Crystal & Symmetry & Case & Functional & Remark & Volume [Å³/atom] & measured \\
\hline
Zn$_{5}$Mg$_{2}$Se$_{2}$Te$_{5}$ & R3m & - & SevenNet-0 (machine-learned potential) & - & 28.9 & - \\
ZnHgSSe & Cc & - & HSE06 & - & 24.3 & - \\
PdCaSi & P2$_{1}$/c & - & PBEsol & - & 19.0 & - \\
CdI2-type TiTe$_{2}$ & - & - & r2SCAN+rVV10 & - & 27.3 & volume = 26.76 Å³/atom (diffraction) \\
NiCo$_{2}$Ge & P4/mmm & - & HSE06 & doubtful & 12.2 & - \\
ZnPt$_{2}$ScSr & I$\bar{4}$m2 & - & SevenNet-0 (machine-learned potential) & - & 21.6 & - \\
Na2HgCl4 & Cmmm & - & LDA & - & 23.5 & - \\
HfSc$_{2}$Cs$_{2}$Te$_{6}$ & C2/m & - & r2SCAN+rVV10 & - & 37.3 & - \\
BeLi$_{2}$GeO$_{4}$ & I$\bar{4}$ & - & r2SCAN & - & 9.3 & - \\
PdGeAs$_{2}$ & P$\bar{3}$m1 & - & r2SCAN+rVV10 & - & 18.9 & - \\
BaSrZn$_{2}$SiGa & P3m1 & - & PBEsol & - & 25.3 & - \\
BeRbI$_{3}$ & C2/m & - & r2SCAN+rVV10 & - & 37.5 & - \\
V$_{2}$Ti$_{2}$HfN$_{5}$ & I4/mmm & - & PBEsol & - & 9.5 & - \\
cubic BiBaO$_{3}$ & Fm$\bar{3}$m & - & r2SCAN & - & 16.7 & volume = 16.90 Å³/atom (diffraction) \\
Pr$_{2}$Cd$_{6}$O$_{10}$ & Cmc2$_{1}$ & - & r2SCAN & - & 13.9 & - \\
Pt$_{5}$S & C2/m & - & PBEsol & - & 15.3 & - \\
stibnite-type BiSbSe$_{3}$ & - & - & r2SCAN+rVV10 & - & 28.1 & - \\
Ag$_{2}$Y$_{2}$La & Cmcm & - & r2SCAN & - & 27.1 & - \\
Cd2HfSnO6 & R3 & +1.5% biaxial strain in the (0001) plane & MACE-MPA-0 (machine-learned potential) & - & 13.1 & - \\
Ni5PtAl6 & Cmmm & - & r2SCAN & - & 12.2 & - \\
Ta2Fe7 & Fmmm & - & r2SCAN & - & 12.9 & - \\
AlScSr$_{2}$O$_{5}$ & Ima2 & - & r2SCAN & - & 13.7 & - \\
ZrRhMnO$_{5}$ & R3m & - & r2SCAN+U & - & 13.0 & - \\
Al$_{3}$GaP$_{3}$Sb & Cm & -1% strain applied along the [010] axis & HSE06 & - & 22.4 & - \\
Co3AgC & Pm-3m & - & HSE06 & doubtful & 11.8 & - \\
C17H10AgF5N4O2 & P-1 & - & r2SCAN+rVV10 & - & 10.2 & - \\
RbCe2Br7 & Cmmm & - & r2SCAN+U & - & 39.9 & - \\
Sn$_{2}$Co$_{4}$CaGe$_{4}$ & I$\bar{4}$2m & - & r2SCAN & - & 16.3 & - \\
IrCoTiHf & F$\bar{4}$3m & - & r2SCAN & - & 15.6 & - \\
InAg$_{2}$Ce & Fm$\bar{3}$m & - & PBEsol & - & 21.4 & volume = 22.45 Å³/atom (diffraction) \\
YZnAsO & R-3m & - & HSE06 & - & 17.5 & - \\
WSTe & R3m & at 3 GPa & rev-vdW-DF2 & - & 20.4 & - \\